Calculated properties

Y3Sc3IrTe2 (space group P-62m, hexagonal) by DFT-r2SCAN -> density of states at the Fermi level with spin-orbit coupling 0.81 per eV per atom
Au3InGaSb (space group P21/m), 121Sb Mössbauer spectrum by DFT-r2SCAN -> Sb IS vs. InSb -2.94 mm/s, Sb Mössbauer quadrupole coupling constant e²qQ -1.49 mm/s, zz component of the Sb electric-field-gradient tensor in its principal axis system 3.40 ×10²¹ V/m², ηQ(Sb) 0.18
Tl2MnSnS4 (space group I-42m, tetragonal) by DFT-PBEsol (remark: doubtful: the result may have an error that comes from the set-up or the analysis) -> maximum spin magnetic moment on a single atom 4.125 Bohr magnetons
ZrPd4Pt (space group Cmmm, orthorhombic) by DFT-r2SCAN -> DOS(EF) 0.39 per eV per atom
SrMg2InGa (space group I4mm, tetragonal) by DFT-r2SCAN -> elastic constant C11 68.9 GPa, elastic constant C12 20.5 GPa, elastic constant C13 32.1 GPa, elastic constant C33 68.1 GPa, elastic constant C44 30.4 GPa, elastic constant C66 27.6 GPa
La2Ni4InSn3 (space group P-4m2, tetragonal) by DFT-r2SCAN -> mean Bader atomic volume of lanthanum 22.4 Å³, mean Bader atomic volume of nickel 16.9 Å³, mean Bader atomic volume of indium 21.1 Å³, mean Bader atomic volume of tin 23.2 Å³
TaWMo2C4 (space group P2/m, monoclinic) by DFT-PBEsol -> DOS near EF (about ±0.2 eV) 0.509 states/eV per atom, Voigt–Reuss–Hill shear modulus 193.3 GPa, modulus of elasticity (Hill average) 492.1 GPa, ν (Hill average) 0.273, polycrystalline P-wave velocity 7.154 km s⁻¹, S-wave velocity of the polycrystalline material 3.998 km s⁻¹
2H-germanium by GFN1-xTB (tight binding) -> average volume per atom 24.3 Å3/atom; vs experiment: Ge (Fd-3m): volume = 22.63 Å³/atom (298 K, diffraction)
Sr2CaI6 (space group C2/m, monoclinic) by vdW-DF2 -> average volume per atom 46.9 Å3/atom
Np2OCl8 (space group Immm) by r2SCAN+rVV10 shifted to the HSE06 gap -> a-axis refractive index at 589 nm 1.80, index of refraction for b-polarized light (589 nm) 2.02, refractive index at 589 nm for light polarized along c 1.94
SnSe(100) (Pnma)/tetragonal AgGaSe2(101) by r2SCAN+rVV10 -> work per unit area to separate the interface into two free surfaces 0.38 J/m², minimum distance across the interface d_min 2.77 Å, dipole potential step across the interface -0.45 eV
Ba3V4S13 (space group C2/c) by r2SCAN+rVV10 -> density-of-states mass of conduction electrons 9.2 m0, effective density of states for electrons at T = 300 K 7e+20 cm^-3, gap to the next-higher conduction band 0.00 eV, effective mass of a hole (m*h) 2.9 m0, hole density-of-states effective mass 2.5 m0, Nv at 300 K 9.8e+19 cm^-3